First-principles data

We ran HSE06 on ordered Si₀.₇₅Ge₀.₂₅O₂ (#47) and found that its theoretical min. direct gap is 6.282 eV. When Cu₂CdGeS₃Te (#8) is calculated with HSE06, the theoretical min. direct gap is 1.306 eV. When ordered Sn₀.₁₂₅Si₀.₈₇₅ (#8) (+1.6% biaxial strain in the (001) plane) is calculated with B3PW91, the theoretical min. direct gap is 1.570 eV. We ran PBE0 on SnSiO4 (Cmmm) and found that its theoretical min. direct gap is 4.478 eV. We ran vdW-DF-cx on ZnO (P63mc) (+1% biaxial strain in the (11-20) plane, other dimensions held) and found that its theoretical min. direct gap is 0.624 eV. In experiments on unstrained ZnO (wurtzite, P63mc), the band gap is 3.2 eV. We ran DD-r²SCANH on ScInAl2N4 (P-4m2) (at 5 GPa) and found that its theoretical min. direct gap is 3.802 eV. When Pb6CdTe7 (I4/mmm) is calculated with HISS+SOC, the theoretical min. direct gap is 0.383 eV. We ran HSEsol on a slab model of the (001) surface of strontium sulfide (about 15 Å thick, with Pb for the outermost Sr) and found that its theoretical min. direct gap is 1.851 eV. When lanthanum vanadate (#88) (at 1.5 GPa) is calculated with r²SCANh+SOC, the theoretical min. direct gap is 4.502 eV. We ran HSE06 on Au₂Ga₂Te₃Se (#5) (-2.4% biaxial strain in the (001) plane) and found that its theoretical min. direct gap is 0.288 eV. We ran MN15 on tetragonal BiOBr (P4/nmm) (-4.5% biaxial strain in the (001) plane, other dimensions held) and found that its theoretical min. direct gap is 5.342 eV and its median of the optical transition energies is 8.511 eV. Measurements on unstrained BiOBr (P4/nmm) find a smallest direct gap of 3.0 eV (293 K, optical absorption). When the (001) surface of LiO (Pnma) (12.3 Å film) is calculated with HISS, the theoretical min. direct gap is 4.825 eV. When bulk LiO (P63/mmc) is measured, the optical gap is 3.0 eV (powder, 295 K, UV/Vis diffuse reflectance).